{"compound": "InB3As2Sb2", "space_group": "P-4m2", "method": "r²SCAN", "volume [Å³/atom]": 19}
{"compound": "tetragonal CaTiO3", "space_group": "I4/mcm", "method": "r²SCAN shifted to the HSE06 gap", "refractive index at long wavelengths": 2.23, "electronic permittivity": 4.97, "refractive index at 589 nm": 2.32, "birefringence at long wavelengths": 0.005, "birefringence at 589 nm": 0.002, "Abbe number": 19, "expt.": "CaTiO3 (perovskite, Pnma): refractive index = 2.34 (at 589 nm), electronic permittivity = 6.3, size of the birefringence = 0.017 (at 589 nm)"}
{"compound": "CuAuIn2Se4", "space_group": "I-42m", "system": "n-type carriers", "method": "r²SCAN + SOC", "remark": "The undoped crystal's own electrons and holes change the coefficient by 10 μV/K or more up to 10¹⁸ per cm³ at 300 K, up to 10¹⁹ at 600 K and up to 10¹⁹ at 900 K, and the second set's often at heavier doping and lower temperature too. Those values hang on the gap, and on giving electrons and holes the same relaxation time. r2SCAN usually makes a gap too narrow. HSE06 gives these bands a gap of 0.22 eV", "Seebeck coefficient at 600 K (doping 1e+18 per cm³) [μV/K]": -33, "Seebeck coefficient at 600 K (doping 1e+19 per cm³) [μV/K]": -63, "Seebeck coefficient at 600 K (doping 1e+20 per cm³) [μV/K]": -59}
{"compound": "Zr6CoRh2", "space_group": "Amm2", "method": "r²SCAN", "mean Bader charge (Zr) [e]": 1.00, "mean Bader charge (Co) [e]": -1.98, "mean Bader charge (Rh) [e]": -2.00}
{"compound": "Mg5Mn3O8", "space_group": "R-3m", "system": "double counting: following, bands: pbesol, kelvin: 600", "method": "PBEsol+DMFT at 600 K, paramagnetic", "gap of the paramagnet by DMFT [eV]": 4.5, "paramagnet's largest lasting local moment along one axis by DMFT [μB]": 4.85, "largest instantaneous local moment along one axis by DMFT [μB]": 4.86}
{"compound": "Na4FeH6", "space_group": "P4/mnc", "method": "r²SCAN", "electron density of states mass [m_e]": 1.4, "effective density of conduction states at 300 K [per cm³]": 4.1e+19, "distance to the next conduction band [eV]": 0.00, "hole mass [m_e]": 20, "hole density of states mass [m_e]": 29, "effective density of valence states at 300 K [per cm³]": 4e+21}
{"compound": "Rb4Au7Sn2", "space_group": "R-3m", "method": "r²SCAN", "net magnetic moment [μB/atom]": 0.0}
{"compound": "BaCuScSe3", "space_group": "P21/m", "method": "PET-MAD-S 1.6 (machine-learned potential)", "lowest optical phonon at the zone centre (negative if imaginary) [cm⁻¹]": 47.60, "mean lattice thermal conductivity at 300 K [W/(m K)]": 1.712, "mean lattice thermal conductivity at 300 K with a single isotope of each element [W/(m K)]": 1.721}
{"compound": "USSe", "space_group": "Pnma", "method": "PBEsol", "net magnetic moment [μB/atom]": 0.7, "expt.": "saturation moment per atom = 0.5 μB (magnetisation)"}
{"compound": "K2AmCl8", "space_group": "C2/m", "method": "r²SCAN+rVV10", "energy above hull [meV/atom]": 72, "cohesive energy [eV/atom]": 3.10, "density [g/cm³]": 2.90, "formation energy with spin-orbit coupling [eV/atom]": -1.767}
{"compound": "Cs6OCl4", "space_group": "R-3c", "method": "r²SCAN+rVV10", "mean Bader basin volume (Cs) [Å³]": 37.6, "mean Bader basin volume (O) [Å³]": 18.3, "mean Bader basin volume (Cl) [Å³]": 38.0}
{"compound": "ordered LaTe0.8S0.2", "space_group": "I4/mmm", "method": "r²SCAN+rVV10", "mean Bader charge (La) [e]": 1.49, "mean Bader charge (Te) [e]": -1.46, "mean Bader charge (S) [e]": -1.61}
{"compound": "TaCr3Ga2C2", "space_group": "P3m1", "method": "r²SCAN", "site moments (Ta) [μB]": -0.07}
{"compound": "Rb2ThF6", "space_group": "P-62m", "system": "self-trapped hole (STH)", "method": "r²SCAN", "trapping energy [eV]": 1.81, "level above valence band [eV]": 4.62, "distortion energy [eV]": 2.81, "hopping barrier [eV]": 0.10}
{"compound": "Mg2HfSnO6", "space_group": "R3", "method": "r²SCAN", "powder d [pm/V]": 1.89, "largest d with pump and harmonic polarised alike [pm/V]": 3.67, "Miller ratio [pm/V]": 0.091}
{"compound": "Ba2InSbO6", "space_group": "Fm-3m", "system": "holes", "method": "HSE06 + SOC", "Seebeck coefficient at 300 K (doping 1e+18 per cm³) [μV/K]": 730, "Seebeck coefficient at 300 K (doping 1e+19 per cm³) [μV/K]": 532, "Seebeck coefficient at 300 K (doping 1e+20 per cm³) [μV/K]": 336, "Seebeck coefficient at 300 K (doping 1e+21 per cm³) [μV/K]": 151}